With r2SCAN, we obtain for Sr3FeN3 (P63/m, #176) a volume of 18.9 Å³ per atom.
Calculations on potassium trifluoroferrate(II) (Cmmm, #65) with r2SCAN+U yield a volume of 14.0 Å³ per atom. Measurements on KFeF3 (Pm-3m) find a volume of 13.98 Å³/atom (diffraction).
With PET-OMAD-S (machine-learned potential), we obtain for BaAu2HfTe4 (I222, #23) a volume of 32.4 Å³ per atom.
Calculations on W2SSe2Te (P3m1, #156) with HSE06+D3 yield a volume of 20.7 Å³ per atom.
With r2SCAN-L, we obtain for elemental rhodium (Im-3m, #229) a volume of 14.5 Å³ per atom. As measured, Rh (Fm-3m) has a volume of 13.75 Å³/atom (diffraction).
With PBEsol, we obtain for Cu2CaGeTe4 (I-42m, #121) a volume of 29.5 Å³ per atom.
With r2SCAN, we obtain for Al5P3AsSb (R3m, #160) a volume of 22.6 Å³ per atom.
With r2SCAN, at 300 K with vibrations, we obtain for fcc calcium metal a volume of 43.9 Å³ per atom. In the lab, Ca (Fm-3m) shows a volume of 43.63 Å³/atom (299 K, diffraction).
With r2SCAN, we obtain for Zr3Zn3N (Fd-3m, #227) a volume of 15.7 Å³ per atom.
Calculations on Ca5PbBr12 (C2/m, #12) with r2SCAN+rVV10 yield a volume of 32.7 Å³ per atom.
With PBEsol, we obtain for Ti2RuNiBi2 (I-42d, #122) a volume of 19.0 Å³ per atom.
Calculations on AgIn2AsSe2 (I-4m2, #119) with r2SCAN yield a volume of 28.2 Å³ per atom.